compound & method & unit-cell volume \\
\hline
DyCoSi (Pnma, 12 atoms per cell, diffraction) & experiment & 202.3 Å³, or 16.86 Å³ per atom \\
KV2H5C3N2O2F6 (P2221, Z = 2, 93 K, diffraction) & experiment & 501.1 Å³, or 11.93 Å³ per atom \\
Nb4N3 (tetragonal ordered, I4/mmm, 14 atoms per cell) & experiment & 165.8 Å³, or 11.84 Å³ per atom \\
YPO4 (I41/amd, Z = 4, diffraction) & experiment & 285.5 Å³, or 11.90 Å³ per atom \\
Mg3Hg (P63/mmc, 8 atoms per cell, diffraction) & experiment & 177.3 Å³, or 22.16 Å³ per atom \\
Mn6P4H2O17 (Cc, 116 atoms per cell, diffraction) & experiment & 1326 Å³, or 11.43 Å³ per atom \\
CrOOH (grimaldiite, R-3m, hexagonal axes, Z = 3) & experiment & 103.3 Å³, or 8.61 Å³ per atom \\
Mn2VGa (Fm-3m, Z = 4, polycrystal, powder XRD) & experiment & 206.8 Å³, or 12.93 Å³ per atom \\
Na6MgS4O16 (P21/c, 54 atoms per cell, diffraction) & experiment & 679 Å³, or 12.57 Å³ per atom \\
Gd2CuTe2S2O14 (P-1, 21 atoms per cell, 100 K, diffraction) & experiment & 283.3 Å³, or 13.49 Å³ per atom \\
K3Co(NO2)6 (J2_1 or related cubic structure, Fm-3, Z = 4) & experiment & 1148 Å³, or 13.04 Å³ per atom \\
PbHg3Ti4O12 (cubic A-site-ordered quadruple perovskite, Im-3, Z = 2, 295 K, neutron powder diffraction) & experiment & 461.6 Å³, or 11.54 Å³ per atom \\